First-principles data

According to r2SCAN, Co2RuAlC in P4/mmm, no. 123 (remark: metallic, and in good metals electrons carry most of the heat) has a K/G of 1.74, a longitudinal acoustic velocity of 7.25 km s⁻¹, a sound velocity vT (shear mode) of 4.13 km s⁻¹, an average sound velocity of 4.60 km s⁻¹, a TD of 613 K and a κ_min of 1.7 W/m-K.
According to r2SCAN, Sr2MgCu3Ge4 in P-4m2, no. 115 (remark: metallic, and in good metals electrons carry most of the heat) has a K/G of 1.83, a longitudinal acoustic velocity of 4.59 km s⁻¹, a sound velocity vT (shear mode) of 2.58 km s⁻¹, an average sound velocity of 2.87 km s⁻¹, a TD of 318 K and a κ_min of 0.75 W/m-K.
According to r2SCAN, MgInGa in Amm2, no. 38 (remark: metallic, and in good metals electrons carry most of the heat) has a K/G of 4.26, a longitudinal acoustic velocity of 3.47 km s⁻¹, a sound velocity vT (shear mode) of 1.47 km s⁻¹, an average sound velocity of 1.66 km s⁻¹, a TD of 179 K and a κ_min of 0.47 W/m-K.
At the r2SCAN level, NaY(SeO3)2 in Pna2_1, no. 33 shows a K/G of 1.69, a longitudinal acoustic velocity of 4.14 km s⁻¹, a sound velocity vT (shear mode) of 2.38 km s⁻¹, an average sound velocity of 2.64 km s⁻¹, a TD of 321 K and a κ_min of 0.82 W/m-K.
According to r²SCAN+rVV10, LiTl2RhCl6 in P-3m1, no. 164 has a K/G of 2.92, a longitudinal acoustic velocity of 2.45 km s⁻¹, a sound velocity vT (shear mode) of 1.19 km s⁻¹, an average sound velocity of 1.34 km s⁻¹, a TD of 138 K and a κ_min of 0.33 W/m-K.
According to r2SCAN, SrRu2Al2B in P4/mmm, no. 123 (remark: metallic, and in good metals electrons carry most of the heat) has a K/G of 1.35, a longitudinal acoustic velocity of 6.28 km s⁻¹, a sound velocity vT (shear mode) of 3.84 km s⁻¹, an average sound velocity of 4.24 km s⁻¹, a TD of 490 K and a κ_min of 1.2 W/m-K.
At the r²SCAN+U level, NaMnSi2O6 pyroxene shows a K/G of 1.86, a longitudinal acoustic velocity of 7.86 km s⁻¹, a sound velocity vT (shear mode) of 4.40 km s⁻¹, an average sound velocity of 4.90 km s⁻¹, a TD of 663 K and a κ_min of 1.9 W/m-K.
At the r²SCAN+U level, orthorhombic perovskite CaCoO3 in Pnma, no. 62 shows a K/G of 1.98, a longitudinal acoustic velocity of 6.78 km s⁻¹, a sound velocity vT (shear mode) of 3.73 km s⁻¹, an average sound velocity of 4.16 km s⁻¹, a TD of 560 K and a κ_min of 1.6 W/m-K.
According to r²SCAN+rVV10, (C8H14N2)Cl2 in P-1, no. 2 has a K/G of 2.28, a longitudinal acoustic velocity of 4.17 km s⁻¹, a sound velocity vT (shear mode) of 2.19 km s⁻¹, an average sound velocity of 2.45 km s⁻¹, a TD of 350 K and a κ_min of 1.1 W/m-K.
According to r2SCAN, Nb2Co3Ir3 in Pm, no. 6 (remark: metallic, and in good metals electrons carry most of the heat) has a K/G of 1.94, a longitudinal acoustic velocity of 5.41 km s⁻¹, a sound velocity vT (shear mode) of 2.99 km s⁻¹, an average sound velocity of 3.34 km s⁻¹, a TD of 415 K and a κ_min of 1.1 W/m-K.
At the r2SCAN level, CaMg2Pt2 in P4/mbm, no. 127 (remark: metallic, and in good metals electrons carry most of the heat) shows a K/G of 2.57, a longitudinal acoustic velocity of 4.10 km s⁻¹, a sound velocity vT (shear mode) of 2.08 km s⁻¹, an average sound velocity of 2.33 km s⁻¹, a TD of 264 K and a κ_min of 0.67 W/m-K.
According to r2SCAN, FeAl6Ge2 in P-62m, no. 189 (remark: metallic, and in good metals electrons carry most of the heat) has a K/G of 1.72, a longitudinal acoustic velocity of 6.24 km s⁻¹, a sound velocity vT (shear mode) of 3.57 km s⁻¹, an average sound velocity of 3.96 km s⁻¹, a TD of 470 K and a κ_min of 1.2 W/m-K.
At the r2SCAN level, Ba2Au4GaSi3 in P-4m2, no. 115 (remark: metallic, and in good metals electrons carry most of the heat) shows a K/G of 2.14, a longitudinal acoustic velocity of 3.77 km s⁻¹, a sound velocity vT (shear mode) of 2.02 km s⁻¹, an average sound velocity of 2.26 km s⁻¹, a TD of 241 K and a κ_min of 0.56 W/m-K.
According to r2SCAN, ordered BaIn0.5Al0.5 in Imm2, no. 44 (remark: metallic, and in good metals electrons carry most of the heat) has a K/G of 1.72, a longitudinal acoustic velocity of 3.18 km s⁻¹, a sound velocity vT (shear mode) of 1.82 km s⁻¹, an average sound velocity of 2.02 km s⁻¹, a TD of 183 K and a κ_min of 0.35 W/m-K.
According to r2SCAN, Nb2V2C3 in C2/m, no. 12 (remark: metallic, and in good metals electrons carry most of the heat) has a K/G of 1.62, a longitudinal acoustic velocity of 7.98 km s⁻¹, a sound velocity vT (shear mode) of 4.64 km s⁻¹, an average sound velocity of 5.15 km s⁻¹, a TD of 681 K and a κ_min of 1.9 W/m-K.
At the r2SCAN level, V2Mo3Cr2 in C2/m (remark: metallic, and in good metals electrons carry most of the heat) shows a K/G of 1.57, a longitudinal acoustic velocity of 6.22 km s⁻¹, a sound velocity vT (shear mode) of 3.65 km s⁻¹, an average sound velocity of 4.05 km s⁻¹, a TD of 498 K and a κ_min of 1.3 W/m-K.
At the r2SCAN level, Sc2Ir5Sn in Pbam, no. 55 (remark: metallic, and in good metals electrons carry most of the heat) shows a K/G of 1.99, a longitudinal acoustic velocity of 4.97 km s⁻¹, a sound velocity vT (shear mode) of 2.73 km s⁻¹, an average sound velocity of 3.04 km s⁻¹, a TD of 361 K and a κ_min of 0.92 W/m-K.
At the r2SCAN level, Mn3FeN4 in I-42m, no. 121 (remark: metallic, and in good metals electrons carry most of the heat) shows a K/G of 2.96, a longitudinal acoustic velocity of 6.55 km s⁻¹, a sound velocity vT (shear mode) of 3.16 km s⁻¹, an average sound velocity of 3.55 km s⁻¹, a TD of 475 K and a κ_min of 1.4 W/m-K.
At the r2SCAN level, Mn2RuIr in P4/mmm, no. 123 (remark: metallic, and in good metals electrons carry most of the heat) shows a K/G of 1.62, a longitudinal acoustic velocity of 5.52 km s⁻¹, a sound velocity vT (shear mode) of 3.21 km s⁻¹, an average sound velocity of 3.56 km s⁻¹, a TD of 446 K and a κ_min of 1.2 W/m-K.
At the r²SCAN+U level, NiGeIrO6 in P-31c, no. 163 shows a K/G of 1.90, a longitudinal acoustic velocity of 6.04 km s⁻¹, a sound velocity vT (shear mode) of 3.36 km s⁻¹, an average sound velocity of 3.74 km s⁻¹, a TD of 512 K and a κ_min of 1.5 W/m-K.
According to r2SCAN, WMn2Pt9 in P4/mmm, no. 123 (remark: metallic, and in good metals electrons carry most of the heat) has a K/G of 2.44, a longitudinal acoustic velocity of 4.48 km s⁻¹, a sound velocity vT (shear mode) of 2.31 km s⁻¹, an average sound velocity of 2.59 km s⁻¹, a TD of 311 K and a κ_min of 0.83 W/m-K.
At the r²SCAN+rVV10 level, K2CuNbS4 in Fddd shows a K/G of 2.10, a longitudinal acoustic velocity of 3.72 km s⁻¹, a sound velocity vT (shear mode) of 2.01 km s⁻¹, an average sound velocity of 2.24 km s⁻¹, a TD of 226 K and a κ_min of 0.50 W/m-K.
At the r2SCAN level, Mo3CrB4 in Imm2, no. 44 (remark: metallic, and in good metals electrons carry most of the heat) shows a K/G of 1.37, a longitudinal acoustic velocity of 8.49 km s⁻¹, a sound velocity vT (shear mode) of 5.16 km s⁻¹, an average sound velocity of 5.70 km s⁻¹, a TD of 790 K and a κ_min of 2.3 W/m-K.
According to r2SCAN, YbBPO5 in P3_221, no. 154 has a K/G of 1.87, a longitudinal acoustic velocity of 5.76 km s⁻¹, a sound velocity vT (shear mode) of 3.22 km s⁻¹, an average sound velocity of 3.58 km s⁻¹, a TD of 482 K and a κ_min of 1.4 W/m-K.
According to r²SCAN+rVV10, Y4Bi3As in Cmmm, no. 65 (remark: metallic, and in good metals electrons carry most of the heat) has a K/G of 1.59, a longitudinal acoustic velocity of 4.00 km s⁻¹, a sound velocity vT (shear mode) of 2.34 km s⁻¹, an average sound velocity of 2.60 km s⁻¹, a TD of 250 K and a κ_min of 0.51 W/m-K.
According to r2SCAN, SrIr2In5 in Immm (remark: metallic, and in good metals electrons carry most of the heat) has a K/G of 2.55, a longitudinal acoustic velocity of 3.41 km s⁻¹, a sound velocity vT (shear mode) of 1.73 km s⁻¹, an average sound velocity of 1.94 km s⁻¹, a TD of 202 K and a κ_min of 0.47 W/m-K.
At the r2SCAN level, Co2S3 in R-3c shows a K/G of 1.49, a longitudinal acoustic velocity of 7.33 km s⁻¹, a sound velocity vT (shear mode) of 4.36 km s⁻¹, an average sound velocity of 4.82 km s⁻¹, a TD of 596 K and a κ_min of 1.5 W/m-K.
At the r²SCAN+rVV10 level, 3R-TaS2 in R3m shows a K/G of 1.62, a longitudinal acoustic velocity of 3.78 km s⁻¹, a sound velocity vT (shear mode) of 2.20 km s⁻¹, an average sound velocity of 2.44 km s⁻¹, a TD of 269 K and a κ_min of 0.62 W/m-K. In the lab, TaS2 (2H, P63/mmc) shows a Debye temperature of 236 K (calorimetric, specific heat).
According to r2SCAN, Rh2PtSn2 in Cmc21 (remark: metallic, and in good metals electrons carry most of the heat) has a K/G of 5.37, a longitudinal acoustic velocity of 4.02 km s⁻¹, a sound velocity vT (shear mode) of 1.55 km s⁻¹, an average sound velocity of 1.76 km s⁻¹, a TD of 204 K and a κ_min of 0.60 W/m-K.
According to r2SCAN, La6AgIn2 in P-62m, no. 189 (remark: metallic, and in good metals electrons carry most of the heat) has a K/G of 2.22, a longitudinal acoustic velocity of 2.94 km s⁻¹, a sound velocity vT (shear mode) of 1.56 km s⁻¹, an average sound velocity of 1.74 km s⁻¹, a TD of 162 K and a κ_min of 0.33 W/m-K.
According to r2SCAN, Ba2Pt3O8 in C2/m, no. 12 has a K/G of 3.52, a longitudinal acoustic velocity of 4.42 km s⁻¹, a sound velocity vT (shear mode) of 2.01 km s⁻¹, an average sound velocity of 2.26 km s⁻¹, a TD of 271 K and a κ_min of 0.76 W/m-K.
At the r2SCAN level, V2Mn3Ga in Cmmm, no. 65 (remark: metallic, and in good metals electrons carry most of the heat) shows a K/G of 1.24, a longitudinal acoustic velocity of 5.39 km s⁻¹, a sound velocity vT (shear mode) of 3.36 km s⁻¹, an average sound velocity of 3.70 km s⁻¹, a TD of 461 K and a κ_min of 1.2 W/m-K.